DFT results

Crystal; Space group; System; Theory; Remark; Maximum zone-center phonon frequency (no LO-TO splitting) [cm^-1]; expt.
Co2PtNi; No. 139; -2% (100) biaxial strain; PBEsol; without LO-TO splitting; 267; -
ZrCo2Sb2; No. 139; -; SOGGA; without LO-TO splitting; 293; -
TaO (tantalum monoxide); No. 225; -; PBEsol; without LO-TO splitting; 156; -
ordered Ba0.5Sr0.5Au2; No. 71; -; r2SCAN; without LO-TO splitting; 122; -
MgCdSnS3; No. 156; +1% biaxial strain parallel to (11-20), zero out-of-plane strain; r2SCAN; without LO-TO splitting; 291; -
La3ZnAlS7; No. 173; -; r2SCAN; without LO-TO splitting; 471; -
HfZrSn; I4mm; -; PBEsol; without LO-TO splitting; 191; -
Ag2SO4; I-42m; -; r2SCAN; without LO-TO splitting; 1054; -
Cs3NbSe4; Pnma; -; r²SCAN+rVV10; without LO-TO splitting; 334; -
ordered RbAgSe0.5Te0.5; No. 187; -1% (10-10) biaxial strain; LDA; without LO-TO splitting; 181; -
ordered ZnSe0.25Te0.75; No. 160; -; r2SCAN; without LO-TO splitting; 219; -
ordered YHg0.75Zn0.25; No. 123; at 8 GPa; r2SCAN; without LO-TO splitting; 175; -
ordered Li2Sn0.5Si0.5S3; No. 8; -; HSE06; without LO-TO splitting; 587; -
InBiO4; No. 65; -; r2SCAN; without LO-TO splitting; 679; -
Hg3SeTe2; No. 119; -; Stillinger-Weber (force field); without LO-TO splitting; 203; -
CdI2-type nickel dioxide; -; -; r²SCAN+U+rVV10; without LO-TO splitting; 692; -
Ti2HfBi; No. 123; -; PBEsol; without LO-TO splitting; 217; -
CoNi2Cu; No. 123; -; r2SCAN; without LO-TO splitting; 294; -
MgMn3F8; No. 221; -; r²SCAN+U; "has imaginary modes; without LO-TO splitting"; 452; -
cubic cesium lead trichloride; No. 221; -2% (001) biaxial strain; PBEsol; without LO-TO splitting; 174; -
ordered Ta0.5Nb0.5WMo4; No. 2; +2.4% biaxial strain parallel to (100), zero out-of-plane strain; MACE-MPA-0 (machine-learned potential); without LO-TO splitting; 225; -
YNiO3 (yttrium nickelate); No. 62; -; r²SCAN+U; "has imaginary modes; without LO-TO splitting"; 597; -
LiBC4N4 (lithium tetracyanoborate); No. 215; -; r2SCAN; without LO-TO splitting; 2334; -
rock-salt ScN; Fm-3m; -; r²SCANh; without LO-TO splitting; 306; ScN (Fm-3m): highest zone-centre phonon 340.7 cm⁻¹ (film, spectroscopic ellipsometry)
FeZrCl6; No. 15; -; r²SCAN+U+rVV10; "has imaginary modes; without LO-TO splitting"; 357; -
Mn3Fe5; No. 155; -; HSE06; without LO-TO splitting; 338; -
BaLaSe2F; No. 129; -; r²SCAN+rVV10; without LO-TO splitting; 309; -
InB3N4; Cm; -; SevenNet-l3i5 (machine-learned potential); without LO-TO splitting; 1180; -
TlSiS3; No. 162; -; rVV10; without LO-TO splitting; 488; -
C8H6I4; No. 2; -; r²SCAN+D3(BJ); without LO-TO splitting; 3183; -
PtS (platinum monosulfide); No. 160; -; HSE06; without LO-TO splitting; 386; -
Sr4Be2Al6O3(BO3)8; No. 155; -; r2SCAN; without LO-TO splitting; 1396; -